We ran r²SCAN on Zr2VCN2 (P3m1, no. 156) and found that its volume is 11.2 Å³/atom. We ran r²SCAN+D4 on CNSeCl (Pnma, no. 62) and found that its volume is 22.2 Å³/atom. As measured, VRh3 (Pm-3m) has a volume of 13.55 Å³/atom (diffraction). When VRh3 (Pm-3m) is calculated with r²SCAN, the volume is 13.4 Å³/atom. When antiperovskite Cr3PtN (non-spin-polarized) is calculated with r²SCAN+rVV10, the volume is 11.0 Å³/atom. In the lab, unstrained PtS (P42/mmc) shows a volume of 18.36 Å³/atom (diffraction). When tetragonal PtS (uniaxially strained by -0.5% along [001]) is calculated with GGA-PBE, the volume is 19.1 Å³/atom. We ran r²SCAN on K2BaI4 (I-42d, no. 122) and found that its volume is 42.6 Å³/atom. In experiments on AlPO4 (P3121) at ambient pressure, the volume is 12.89 Å³/atom (diffraction). We ran r²SCAN+D4 on AlPO4 (I-4, no. 82) (at 12 GPa) and found that its volume is 10.5 Å³/atom. Experiment gives AgCrS2 (R3m) a volume of 18.11 Å³/atom (diffraction). When AgCrS2 (R3m) is calculated with r²SCAN+rVV10, the volume is 18.1 Å³/atom. When ordered ZnSe0.5Te0.5 (P-4m2, no. 115) (uniaxially strained by +2% along [001]) is calculated with GGA-PBEsol, the volume is 25.2 Å³/atom. In experiments on Tl2TeO3 (Pban), the volume is 20.17 Å³/atom (298 K, diffraction). We ran r²SCAN on Tl2TeO3 (P3) and found that its volume is 22.0 Å³/atom. Measurements on Au (Fm-3m) find a volume of 16.88 Å³/atom (293 K, diffraction). When Au (Fm-3m, no. 225) is calculated with r²SCAN, the volume is 17.5 Å³/atom. When Li2AlGe (F-43m, no. 216) is calculated with r²SCAN, the volume is 16.1 Å³/atom. In experiments on Cs3VS4 (Pnma), the volume is 33.38 Å³/atom (153 K, diffraction). We ran GGA-PBE on Cs3VS4 (I-43m, no. 217) and found that its volume is 37.2 Å³/atom. When InI (Cmcm) is measured, the volume is 37.20 Å³/atom (diffraction). We ran DFT-LDA on InI (P6_3/mmc, no. 194) and found that its volume is 37.2 Å³/atom. When ordered ScAs0.5P0.5 (P4/mmm, no. 123) is calculated with PET-OMAD-S (machine-learned potential), the volume is 19.0 Å³/atom. When cubic perovskite KPaO3 is calculated with r²SCAN+rVV10, the volume is 16.4 Å³/atom. We ran r²SCAN on UPdGa5 (P4/mmm, no. 123) and found that its volume is 18.4 Å³/atom. In experiments on ZrCd3 (P4/mmm), the volume is 20.99 Å³/atom (diffraction). When ZrCd3 (Pm-3m, no. 221) is calculated with r²SCAN, the volume is 21.1 Å³/atom. As measured, BaSnO3 (Pm-3m) has a volume of 13.87 Å³/atom (diffraction). We ran HSE on cubic BaSnO3 (Pm-3m) and found that its volume is 14.0 Å³/atom. In the lab, NiNb3S6 (P6322) shows a volume of 17.12 Å³/atom (diffraction). When NiNb3S6 (P6322) is calculated with GGA-PBE, the volume is 17.4 Å³/atom. When GdZn3 (Pm-3m, no. 221) is calculated with r²SCAN, the volume is 19.4 Å³/atom. When LiTi2Al5 (P4/mmm, no. 123) is calculated with r²SCAN, the volume is 15.4 Å³/atom. We ran r²SCAN on MoP2 (Cmc2_1, no. 36) and found that its volume is 14.8 Å³/atom. We ran PET-OMAD-S (machine-learned potential) on CsBr2F (P4/mmm, no. 123) (biaxially strained by +2% in the (001) plane) and found that its volume is 33.6 Å³/atom. We ran r²SCAN on Ba3MgTaNbO9 (P3m1, no. 156) and found that its volume is 13.7 Å³/atom. When NiPtP4 (P21/c) is calculated with r²SCAN, the volume is 14.6 Å³/atom. Experiment gives LaAlGe (I41md) a volume of 23.23 Å³/atom (diffraction). We ran GGA-PBEsol on LaAlGe (I4_1md, no. 109) and found that its volume is 22.8 Å³/atom. When TiH2 (I4/mmm) is measured, the volume is 7.25 Å³/atom (diffraction). We ran GGA-PBEsol on epsilon-TiH2 (I4/mmm) and found that its volume is 7.0 Å³/atom. We ran r²SCAN+rVV10 on AgGe2SbTe4 (P4/mmm) and found that its volume is 27.0 Å³/atom. We ran r²SCAN+rVV10 on BiCdO2Br (Amm2, no. 38) and found that its volume is 19.9 Å³/atom. When NaSr2SbS4 (Cm, no. 8) is calculated with r²SCAN+rVV10, the volume is 26.3 Å³/atom. When HfOS (P2_13, no. 198) is calculated with rev-vdW-DF2, the volume is 15.2 Å³/atom.